Simulation summary

* Ba2Mg4P2SbAs (I4mm, No. 107): mTASK effective mass of electrons 0.36 m_0
* 2H-tungsten ditelluride (P6_3/mmc, No. 194): r2SCAN+rVV10 bulk modulus 41 GPa
* SrMg2Ag3 (P6/mmm, No. 191): DFT-r2SCAN G 24.5 GPa, tensile modulus 63.5 GPa, transverse contraction ratio 0.29, crystal density 5.59 g cm⁻³, hydrostatic bulk modulus 51.3 GPa, universal anisotropy index A^U 0.02
* OsO2 on top of 4H-SiC (000-1): DFT-r2SCAN γ_int -3.20 J/m²
* RbPbVO5 (C2/c, No. 15): DFT-r2SCAN occupation n_3d per V atom 2.9, mean energy of the filled vanadium 3d states measured from the valence band edge -2.70 eV, occupation n_2p per O atom 4.9, mean energy of the filled oxygen 2p states measured from the valence band edge -1.64 eV
* CsLuMnS3 (Cmcm): r2SCAN with spin–orbit coupling MAE per unit volume 0.042 MJ/m³, magnetocrystalline anisotropy energy 0.041 meV per magnetic atom
* RhPtSb2 (P-3m1, No. 164): DFT-r2SCAN ε_2 at 0.5 eV excluding the intraband (Drude) term 48, ε_2 at 0.75 eV excluding the intraband (Drude) term 34, ε_2 at 1 eV excluding the intraband (Drude) term 26, ε_2 at 1.25 eV excluding the intraband (Drude) term 25, ε_2 at 1.5 eV excluding the intraband (Drude) term 21, ε_2 at 2 eV excluding the intraband (Drude) term 15
* Er2CuGe4O12 (P-1, No. 2): r2SCAN+U cell volume per atom 13.0 Å³/atom [measured: volume 13.07 Å³/atom (diffraction)]
* Ca3SiO (Pnma, No. 62), (010) surface plane, half a plane of Ca termination above CaSi, from the bulk band edges: DFT-r2SCAN (remark: The ionisation energy lies outside the usual range, so it may be wrong) VBM depth below vacuum 2.04 eV
* ScZrRuPt (F-43m, No. 216): DFT-PBEsol softest optical mode frequency at q = 0 (negative if unstable) 111.4 1/cm
* B-tantalum pentoxide (C2/c, No. 15): G0W0+BSE binding energy of the lowest zero-momentum exciton 0.491 eV, excitation energy of the lowest-lying bright excitonic state 4.375 eV, refractive index at 589 nm including excitonic effects 2.407 [measured: Ta2O5 (phase not stated): refractive index 2.28 (at 400 nm)]
* Na2BeGeCl6 (R3, No. 146): r2SCAN+rVV10 shifted to the HSE06 gap energy at which direct absorption first reaches 1 per micrometre 5.30 eV, calculated offset of the absorption onset above the band gap 0.09 eV, energy at which direct absorption first reaches 10 per micrometre 5.32 eV, α at 589 nm (direct transitions only) 0.00 per μm, theoretical maximum power conversion efficiency of a 0.5 μm thick solar cell from direct absorption 0.0 %
* CdSn2Se3 (I4/mmm, No. 139): PET-OMat-S (machine-learned potential) cell volume per atom 26.6 Å³/atom
* In6MoO12 (R-3, No. 148), Tb replacing In, in the growth environment that most promotes this defect: r2SCAN with HSE06 band edges (remark: further charges may be stable) formation energy at the VBM for charge state 0 0.65 eV
* Ca3Mn2CoRu3Sb6 (F222, No. 22): TM (remark: doubtful: it includes the strain energy of another functional's geometry) E_f -0.33 eV per atom
* K2PdBr4Cl2 (C2/m, No. 12): r2SCAN+rVV10 distance to the convex hull 3 meV atom⁻¹, cohesive energy 2.88 eV per atom, crystal density 3.83 g cm⁻³
* InMo3Se3 (P6_3/m, No. 176): HSE06 with spin–orbit coupling intrinsic σ/τ along the a axis at 300 K 0.43 ×10¹⁸ per Ω m s, intrinsic σ/τ along the a axis at 600 K 0.41 ×10¹⁸ per Ω m s, intrinsic σ/τ along the a axis at 900 K 0.43 ×10¹⁸ per Ω m s, undoped conductivity σ along lattice vector c divided by scattering time τ at 300 K 200 ×10¹⁸ per Ω m s, undoped conductivity σ along lattice vector c divided by scattering time τ at 600 K 220 ×10¹⁸ per Ω m s, undoped conductivity σ along lattice vector c divided by scattering time τ at 900 K 230 ×10¹⁸ per Ω m s
* potassium orthovanadate (I-42m, No. 121), +2% (001) biaxial strain: DFT-r2SCAN softest optical mode frequency at q = 0 (negative if unstable) 55.41 1/cm, ⟨ε_∞⟩ 2.475, mean long-wavelength refractive index 1.573, birefringence (n_e − n_o) -0.007
* CoSi on top of Si (001), with Hf segregated at the interface: r2SCAN with HSE06 band edges (remark: this method failed its lab check) barrier height Φ_Bn 0.37 eV, barrier height Φ_Bp 0.75 eV
* Sc3Ga3Si (Imm2, No. 44): DFT-r2SCAN avg. Bader charge (Sc) 1.49 e, avg. Bader charge (Ga) -1.11 e, avg. Bader charge (Si) -1.14 e
* cesium niobate (P2_1/c, No. 14), temperature: 600 K: DFT-r2SCAN intragranular κ_lat along the a axis (grain size 100 nm) 1.0 W m⁻¹ K⁻¹, lattice thermal conductivity along the b axis within a single 100 nm grain 0.49 W m⁻¹ K⁻¹, single-grain lattice thermal conductivity κ_l (c axis, 100 nm grain) 0.45 W m⁻¹ K⁻¹
* KAuSe2 (P4/mbm): r2SCAN with spin–orbit coupling bandgap (r2SCAN, SOC included) 0.97 eV
* Ta2VPd9 (P4/mmm), neutral Pd vacancy (site 2 of 4), 24-atom cell: DFT-r2SCAN (remark: not the ground state) average nearest-neighbor outward relaxation at the defect site -0.035 angstrom, largest displacement of a host atom 0.067 angstrom
* Ag2MgGeO4 (I-4, No. 82): r2SCAN with spin–orbit coupling (remark: The undoped crystal's own electrons and holes change the coefficient by 10 μV/K or more up to 10¹⁸ per cm³ at 600 K and up to 10²⁰ at 900 K, and the second set's often at heavier doping and lower temperature too. Those values, of which some even have their sign reversed, hang on the gap, and on giving electrons and holes the same relaxation time. r2SCAN usually makes a gap too narrow. HSE06 gives these bands a gap of 1.93 eV) 600 K intrinsic carrier concentration 9.3e+16 cm^-3, 900 K intrinsic carrier concentration 2.1e+18 cm^-3
* Ag2VPO6 (C2/m, No. 12), at a pressure of 2 GPa: DFT-PBEsol (remark: without LO-TO splitting) highest Γ-point phonon frequency 1038 1/cm
* NaMo3Se3 (P6_3/m, No. 176): r2SCAN+rVV10 mean sound velocity (Debye average) 1.92 km/s, maximum speed of sound in any direction 6.69 km/s, minimum sound velocity over all directions 1.39 km/s, acoustic impedance Z (polycrystal) 22.4 MRayl, Cahill minimum thermal conductivity κ_min at 300 K 0.53 W m⁻¹ K⁻¹
* baddeleyite titanium dioxide, point defect F_O, at (0.44, 0.18, 0.65) on a 4e lattice site: r2SCAN with HSE06 band edges (remark: further charges may be stable) emission FWHM at 300 K for hole capture in charge state 0 0.46 eV
* NiCuBi (Fm-3m): r2SCAN+rVV10 magnetization M 0.00 Bohr magnetons per atom
* orthorhombic beryllium silicon nitride, point defect H_i, under the most favorable growth conditions for the defect: r2SCAN with HSE06 band edges formation energy at the VBM for charge state +1 -0.80 eV, formation energy at the VBM for charge state -1 7.14 eV
* ScPt2Sn (Fm-3m): DFT-r2SCAN calculated band gap including spin-orbit coupling 0.00 eV
* Cu2GaAlSeS3 (P1, No. 1): phonons at Γ and the response to a field (r2SCAN) DC dielectric constant specified in the AMSET settings 9.1, polar phonon effective energy ħω_eff 42 meV
* HfTi2Au6 (C2/m, No. 12): DFT-r2SCAN magnitude of the Ti quadrupole coupling constant 8.63 MHz, position of the highest-frequency peak in the titanium NQR spectrum 1.74 MHz